Calculated properties

CrZrTaO₆ (space group No. 102), at 600 K | r2SCAN+U | phonon frequency below which 50% of the heat is carried 77 cm-1 | phonon frequency below which 90% of the heat is carried 234 cm-1
RhIr₂InB (space group No. 123) | r2SCAN meta-GGA | mean Bader atomic volume of rhodium 15.3 Å3 | mean Bader atomic volume of iridium 17.7 Å3 | mean Bader atomic volume of indium 14.2 Å3 | mean Bader atomic volume of boron 5.6 Å3
Sc3Au2Zn2 (space group Cmmm) | r2SCAN meta-GGA | mean Bader atomic volume of scandium 11.6 Å3 | mean Bader atomic volume of gold 28.2 Å3 | mean Bader atomic volume of zinc 18.3 Å3
monoclinic Cu₂GeS₃ (space group No. 9), on the r2SCAN structure | DD-RSH-CAM with spin-orbit coupling | calculated band gap 1.49 eV; vs lab value: band gap 1.65 eV (powder, 295 K, quantum-efficiency edge)
Mn₄Ni₂As (space group No. 123) | r2SCAN meta-GGA (remark: not an altermagnet) | spin polarisation of the current along its most favourable direction 0.00 % | maximum altermagnetic spin splitting 0.00 eV | average AM spin splitting 0.000 eV
Zr₂CoRhSb₂ (space group No. 6) | r2SCAN meta-GGA | E above hull 12 meV atom⁻¹ | E_coh per atom 5.38 eV/atom | D_calc 8.24 g/cm3 | heat of formation with spin-orbit effects included -0.937 eV/atom
HoRu₂SiC (space group No. 63) | r2SCAN meta-GGA | average interband contribution to Im(ε) in the 800–2500 nm range 30
Al₂(CN₂)₃ (space group No. 167), CB electrons | HSE06 with spin–orbit coupling | Seebeck coefficient (1e+18 cm⁻³ doping, 900 K) -638 μV/K | Seebeck coefficient (1e+19 cm⁻³ doping, 900 K) -440 μV/K | Seebeck coefficient (1e+20 cm⁻³ doping, 900 K) -249 μV/K | Seebeck coefficient (1e+21 cm⁻³ doping, 900 K) -102 μV/K